Crystal  Symmetry  Case  Theory  Remark  Result  measured
Fe2MnGa  P4/mmm  double counting: fixed, kelvin: 600  PBEsol+DMFT at 600 K with a fixed double counting, paramagnetic  -  band gap of the paramagnetic state from DMFT 0.0 eV; largest long-lived local moment of the paramagnet along a single axis from dynamical mean-field theory 2.7 Bohr magnetons; largest instantaneous local magnetic moment along one axis from DMFT 3.10 Bohr magnetons  -
orthorhombic InNi2Th2  Cmmm  -  r²SCAN  -  magnetic moment 0.00 Bohr magnetons per atom  -
tetragonal NiYBC  P4/nmm  -  GGA-PBE  -  V/N 12.2 Å³ per atom  -
triclinic V3Cr5O16  P1  -  r2SCAN+U  -  density ρ 4.74 g/cc; energy relative to competing phases 39 meV/atom; total density of states (TDOS) at E_F 0.16 per eV per atom  -
ZrTi3Hg5  I4mm  -  r2SCAN+rVV10  -  density ρ 11.89 g/cc; energy relative to competing phases 16 meV/atom; cohesive energy E_c 2.88 eV/atom; total density of states (TDOS) at E_F 0.61 per eV per atom  -
CsPF6  R-3  -  HSE  -  calculated energy band gap 9.99 eV  -
rhombohedral RbClF2  R-3m  -  r²SCAN  -  calculated min. direct gap 4.09 eV  -
orthorhombic ordered W0.25Mo0.75Te2  Imm2  [100] axis strained uniaxially by +0.5%  rev-vdW-DF2  -  hole effective mass (harmonic mean over directions) 1.487 m_0; E_strain 0.212 meV/atom; uniaxial stress (tension positive) 0.582 GPa  -
tetragonal NiRb2H2  I4/mmm  -  r²SCAN  -  density ρ 3.48 g/cc; energy relative to competing phases 211 meV/atom; cohesive energy E_c 2.16 eV/atom  -
Zr2AsN  R-3m  -  r²SCAN  -  density ρ 7.08 g/cc; cohesive energy E_c 6.23 eV/atom; total density of states (TDOS) at E_F 0.194 per eV per atom  -
rhombohedral NaF (sodium fluoride)  R3m  -  HSE  -  E_form -2.77 eV/atom  NaF (NaCl type, Fm-3m): formation enthalpy = -136 kcal/mol, or -2.949 eV/atom (298 K)
trigonal CrLiTe2  P-3m1  -  HSE  -  calculated min. direct gap 1.18 eV  -
orthorhombic OsSb2 (osmium diantimonide)  Pnnm  -  r²SCAN  -  E_form -0.06 eV/atom  formation enthalpy = -22.2 kJ/mol (powder, high-temperature direct synthesis calorimetry)
ScOsB2  Pnma  -  r²SCAN  -  density ρ 9.47 g/cc; cohesive energy E_c 6.87 eV/atom; total density of states (TDOS) at E_F 0.32 per eV per atom  -
β-lithium nitride  -  ε = +3% along [1-100], all other strain components zero  GGA-PBEsol  -  E_strain 2.643 meV/atom; uniaxial stress (tension positive) 3.154 GPa  -
hexagonal Ni2La  P6/mmm  -  r²SCAN  -  V/N 19.1 Å³ per atom  Ni2La (Fd-3m): volume = 16.56 Å³/atom (diffraction)
rhombohedral ZnCs4P2  R-3m  -  r2SCAN+rVV10  -  density ρ 3.74 g/cc; energy relative to competing phases -97 meV/atom; cohesive energy E_c 2.23 eV/atom  -
CaPb2Bi2  P-3m1  -  PET-OMAD-S (machine-learned potential)  -  frequency of the lowest Γ-point optical mode (negative values denote imaginary frequencies) 33.54 1/cm  -
monoclinic TiIn4Ge3O14  P2_1/m  -  r²SCAN  -  calculated energy band gap 2.21 eV  -
NiAs-type MgS  P63/mmc  -  GGA-PBEsol  -  frequency of the lowest Γ-point optical mode (negative values denote imaginary frequencies) 173.3 1/cm  -
tetragonal CuTcSc2  P4/mmm  -  r²SCAN  -  density ρ 6.15 g/cc; energy relative to competing phases 16 meV/atom; cohesive energy E_c 4.80 eV/atom; total density of states (TDOS) at E_F 0.67 per eV per atom  -
fcc aluminum  -  -1% equibiaxial strain in (110)  r²SCAN  doubtful: the k-mesh, or the interpolation on it, may be too coarse  V/N 15.8 Å³ per atom  unstrained Al (Fm-3m): volume = 16.60 Å³/atom (diffraction)
ZrSiC2  R3m  at 5 GPa  r²SCAN  -  length of lattice vector a 3.273 Å; c-axis length 16.78 Å; density ρ 4.586 g/cc; average nearest-neighbor distance ⟨d_NN⟩ 1.956 Å; shortest Si nearest-neighbour distance 1.875 Å; distance from Si to its farthest first-shell neighbor 1.971 Å  -
cubic CoSiF8  P-43m  -  r2SCAN+U  the magnetic order is undecided  largest atomic magnetic moment 3.18 Bohr magnetons; net magnetization 0.37 T; FM stabilisation energy against the most favourable competing order 0.0 meV per magnetic atom  -
trigonal CdBaS2  P3_121  -  HSEsol  -  calculated min. direct gap 3.14 eV; density ρ 4.34 g/cc; energy relative to competing phases 105 meV/atom  -
NaCl-type lanthanum monoselenide  -  -  r2SCAN+rVV10  -  E_form -2.28 eV/atom  formation enthalpy = -405 kJ/mol (cubic, 298 K)
orthorhombic Al2Ba3Si2 (010)  Immm  -  GGA-PBE  -  surface energy per unit area 0.27 J/m²  -
Ca2MoN3  C2/m  -  GGA-PBE  -  density ρ 3.59 g/cc; energy relative to competing phases 113 meV/atom; cohesive energy E_c 5.19 eV/atom  -
trigonal GaYN2  P3m1  lattice parameters set to InGaN2 values  rSCAN  -  calculated energy band gap 1.59 eV  -
Sc2BGe2  I4/mmm  -  r²SCAN  -  density of states within about 0.2 eV of the Fermi energy 0.483 states/eV per atom  -
Cu2O  Pn-3m  -1.5% biaxial strain in the (001) plane  SCAN  -  V/N 12.7 Å³ per atom  unstrained Cu2O (Pn-3m): volume = 12.97 Å³/atom (diffraction)
hexagonal Hg3AsS4Cl  P6_3mc  -  HSE06+D3  -  V/N 23.4 Å³ per atom  -